Simulation summary

Q: What does PBEsol give for Co2HfGe2 (#139)?
A: The bulk modulus is 183 GPa.

Q: What does DD-r2SCANH with spin-orbit coupling give for orthorhombic SrPbO3 (#62) (r2SCAN-optimized structure)?
A: The calculated least direct gap is 1.78 eV.
Experiment gives it a band gap of 1.76 eV (optical).

Q: What does r2SCAN give for Ag2As3Se6 (C2/m)?
A: The band centre from the Fermi level (filled shells, Se 4p) is -3.04 eV.

Task: estimate the r2SCAN result for Y2GaP (#63).
Answer: formation energy -1.31 eV/atom

Q: What does r2SCAN+rVV10 give for Ba3SrBi2S (#71)?
A: The energy above hull is 79 meV/atom, the cohesive energy is 3.87 eV/atom, the density is 5.36 g/cm³ and the formation energy with spin-orbit coupling is -1.458 eV/atom.

Q: What does PBEsol give for Sr2AgGa3 (#25)?
A: The lowest optical phonon at the zone centre (negative if imaginary) is 78.25 cm⁻¹.

Q: What does r2SCAN give for mullite-type Al8O5(BO4)(BO3)3?
A: The formation energy is -3.09 eV/atom.
Experimentally, Al4B2O9 (orthorhombic) has a formation enthalpy of -4690.7 kJ/mol (298 K).

Q: What does r2SCAN give for Cu5AlSi2 (#55)?
A: The colour CIELAB (L*) is 86, the colour CIELAB (a*) is 0.00, the colour CIELAB (b*) is 13 and the colour CIELAB (C*) is 13.

Task: estimate the PBEsol result for ZrRhP (#216).
Answer: lowest optical phonon at the zone centre (negative if imaginary) 238.7 cm⁻¹, mean electronic relative permittivity 15.92, mean lattice thermal conductivity at 300 K 19.29 W/(m K), mean lattice thermal conductivity at 300 K with a single isotope of each element 19.78 W/(m K), long-wavelength refractive index (mean over directions) 3.990 and birefringence (extraordinary less ordinary index) 0.000

Task: estimate the r2SCAN result for ScCr4Al8 (#139).
Answer: mean spins with what they induce (Cr) 2.84 μB

Task: estimate the r2SCAN result for Hf2GaC (#194) (remark: without LO-TO splitting).
Answer: highest zone-center phonon 596 cm-1

Q: What does PBEsol give for NbMnGa (#107)?
A: The formation energy is -0.15 eV/atom.

Task: estimate the r2SCAN result for PbB2O3F2 (#157) (remark: signs depend on the cell's orientation).
Answer: electrons' part of the Pockels coefficient (r33) -0.75 pm/V, electrons' part of the Pockels coefficient (r13) -0.19 pm/V, electrons' part of the Pockels coefficient (r11) -0.79 pm/V and electrons' part of the Pockels coefficient (r51) -0.19 pm/V

Q: What does r2SCAN+rVV10 give for Cs2BeGeTe4 (#70)?
A: The energy above hull is 34 meV/atom, the cohesive energy is 3.13 eV/atom, the density is 4.61 g/cm³ and the formation energy with spin-orbit coupling is -0.690 eV/atom.

Task: estimate the r2SCAN+rVV10 with HSE06 band edges result for a native indium interstitial (In_i) in BaIn2Se4 (#70) (under the most favorable growth conditions for the defect) (remark: further charges may be stable).
Answer: formation energy with Fermi level at valence band top (charge +3) -1.70 eV, formation energy with Fermi level at valence band top (charge +2) -1.38 eV and formation energy with Fermi level at valence band top (charge +1) -1.14 eV

Q: What does r2SCAN+rVV10 shifted to the HSE06 gap give for C4H13NO6P2Zn (#2)?
A: The refractive index at 589 nm (at 41° from b) is 1.59, the refractive index at 589 nm (at 45° from a) is 1.61 and the refractive index at 589 nm (at 35° from c) is 1.61.